First-principles data

compound	symmetry	case	experiment	theory	volume [Å³/atom]
LaAlGe	I4_1md	at a pressure of 0.5 GPa	LaAlGe (I41md) at ambient pressure: volume 23.23 Å³/atom (diffraction)	GGA-PBEsol	23
PtAu	R-3m	-	-	GGA-PBE	17
Fe3MoO6	R-3	-	-	r²SCAN+U	11
Ra2BaZrO5	P4/mmm	-	-	r²SCAN	19
rock-salt NaCl	Fm-3m	at 2 GPa	NaCl (Fm-3m) at ambient pressure: volume 22.19 Å³/atom (diffraction)	GGA-PBEsol	20
CaSO4	Cmcm	-	volume 12.63 Å³/atom (diffraction)	GGA-PBE	13
La2Pt2Al	Immm	-	-	r²SCAN	23
zinc-blende ZnSe	F-43m	-	volume 22.76 Å³/atom (diffraction)	GGA-PBE	23